First-principles data

Crystal, Space group, Case, lab value, Functional, Remark, Result
triclinic strontium lanthanum cobalt oxide (SrLa2Co3O9), P-1, -, -, r2SCAN+U, -, total magnetic moment per atom 0.33 Bohr magnetons per atom
orthorhombic Ni4Ge3Te, Pmm2, -, -, r2SCAN meta-GGA, -, atomic volume 14.8 Å3/atom
tetragonal intermetallic Ti3Ru2Ir, I4/mmm, -1.2% biaxial strain in the (001) plane, -, PBEsol+DMFT, -, max. long-lived d moment (PM state) 0.095 Bohr magnetons; largest instantaneous d-electron local moment 1.568 Bohr magnetons; mass enhancement m*/m 1.137
tetragonal strontium cobalt nitride (Sr5Co2N4), P4/ncc, -, "volume 21.27 Å³/atom (295 K, diffraction)", r2SCAN meta-GGA, -, atomic volume 21.1 Å3/atom
SrCaNF, R3m, -, -, r2SCAN meta-GGA, signs depend on the cell's orientation, piezoelectric constant d15 35.2 pC/N; piezoelectric constant d22 5.2 pC/N; piezoelectric constant d31 0.6 pC/N; piezoelectric constant d33 -0.8 pC/N
Gd2(BO3)F3, P21/c, -, -, r2SCAN meta-GGA, -, E_f -3.79 eV per atom
orthorhombic AgScBaS2Se, Cmcm, at 1 GPa, -, DFT (PBEsol), doubtful, static dielectric constant κ 25.1
monoclinic CoSr2O3Cl, P2_1/m, -, -, r2SCAN+U shifted to the HSE06 gap, -, zero-frequency electronic refractive index 2.01; electronic contribution to the dielectric constant 4.05; 589 nm refractive index 2.12; long-wavelength Δn 0.111; birefringence value (Δn) at λ = 589 nm 0.186; Abbe value 9.5
film of amorphous In0.5Mg0.5O0.76N0.33 on gallium nitride, -, -, -, r2SCAN with hybrid band edges, a learned potential made the glass, hole injection barrier 0.397 eV
P63/mmc WS2(0001) on P4/ncc Sr3SiO5(110), -, -, -, r2SCAN+rVV10, -, interfacial work of separation 0.364 J/m2; smallest cross-interface atomic separation 2.91 angstrom; interface dipole potential 0.536 eV
PbBi2Te4 on HfNBr, -, -, -, r2SCAN+rVV10 with HSE06 band edges, this method failed a lab check: barrier for holes, valence band offset ΔE_v (positive if lower in PbBi2Te4) -1.45 eV
orthorhombic lanthanum gold oxide (LaAuO2), Pnnm, -, -, DFT (PBEsol), -, calculated lowest direct band-gap energy E_dir 2.153 eV
cubic praseodymium nitride (100) on titanium dioxide (100) (P4_2/mnm), -, -, -, r2SCAN+rVV10 with HSE06 band edges, 4f levels left out, valence band offset ΔE_v (positive if lower in TiO2) 2.73 eV; conduction band offset ΔE_c (positive if lower in TiO2) -0.225 eV
monoclinic chromium vanadium oxide (CrV3O8), Cm, -, -, r2SCAN+U, -, saturation magnetization 0.43 T
monoclinic NH4SbCl6, C2/c, -, -, r2SCAN+rVV10, -, m*_h (7° off [101]) 5.2 m0; m*_h (7° off [10−1]) 6.8 m0; m_h* (∥ b) 9.5 m0
cubic neptunium phosphide (NpP), Pm-3m, -, -, PET-OMat-S (machine-learned potential), -, Hill shear modulus 12.77 GPa; VRH-averaged elastic modulus E 36.61 GPa; Voigt-Reuss-Hill Poisson ratio ν_VRH 0.433; longitudinal sound velocity v_l (polycrystalline) 3.059 km s⁻¹; S-wave velocity of the polycrystalline material 1.050 km s⁻¹; Θ_D (elastic) 132.7 K
orthorhombic silver bismuth oxide (Ag4Bi2O5), Pnna, electrons, -, HSE06 hybrid DFT, -, peak τ-scaled power factor σS²/τ at 300 K 9.1 ×10¹⁰ W/(m K² s); peak τ-scaled power factor σS²/τ at 600 K 17 ×10¹⁰ W/(m K² s); peak τ-scaled power factor σS²/τ at 900 K 21 ×10¹⁰ W/(m K² s)
hexagonal tungsten cobalt phosphide (WCoP2), P6_3/mmc, -, -, r2SCAN meta-GGA, -, W 5d orbital occupancy per atom 5.2; occupied W 5d band center relative to the Fermi level -3.59 eV; Co 3d orbital occupancy per atom 8.0; occupied Co 3d band center relative to the Fermi level -2.33 eV; P 3p orbital occupancy per atom 3.5; occupied P 3p band center relative to the Fermi level -5.08 eV
monoclinic GaSrBaGeN, P2_1/m, -, -, r2SCAN+rVV10, -, barium electric field gradient (V_zz) 4.58 ×10²¹ V/m²; Ba quadrupolar asymmetry parameter η_Q 0.50; magnitude of e²qQ/h at the Ba site 26.1 MHz; highest Ba NQR frequency 13.6 MHz; strontium electric field gradient (V_zz) 5.09 ×10²¹ V/m²; Sr quadrupolar asymmetry parameter η_Q 0.48
monoclinic calcium gallium ruthenium oxide (Ca2GaRuO6), P2_1/c, -, -, r2SCAN meta-GGA, -, density of states effective mass for electrons 3.4 m0; effective density of states in the conduction band at 300 K 1.6e+20 cm^-3; energy offset of the next same-spin conduction band 0.04 eV; valence-band hole effective mass 2.3 m0; valence band DOS mass 2.2 m0; N_v at 300 K 8.4e+19 cm^-3
triclinic C26H32N10NiS2, P-1, -, -, r2SCAN+rVV10, -, calculated energy gap 3.25 eV
tetragonal lanthanum iron cobalt carbide (LaFeCoC2), I-4m2, -, -, r2SCAN meta-GGA, -, shear elastic modulus 99.2 GPa; E 252 GPa; lateral contraction ratio ν 0.27; calculated density 7.58 g cm⁻³; bulk modulus (K) 178 GPa; elastic anisotropy index Aᵁ 0.81
orthorhombic indium sesquitelluride (In2Te3), Imm2, electrons, -, r2SCAN + spin-orbit coupling, "The undoped crystal's own electrons and holes change the coefficient by 10 μV/K or more up to 10¹⁹ per cm³ at 900 K, and the second set's often at heavier doping and lower temperature too. Those values hang on the gap, and on giving electrons and holes the same relaxation time. r2SCAN usually makes a gap too narrow. HSE06 gives these bands a gap of 0.86 eV", maximum PF/τ at 300 K with a Seebeck coefficient of at least 100 μV/K in magnitude 10 ×10¹⁰ W/(m K² s)
rhombohedral magnesium iron ruthenium oxide (Mg2FeRuO6), R3, at 300 K, -, r2SCAN+U, -, cubic force at classical thermal amplitudes (% of harmonic) 15; percentage share of four-phonon interactions in the scattering of heat-conducting phonons 4; coherences' conductivity κ_C as a percentage of total lattice thermal conductivity 2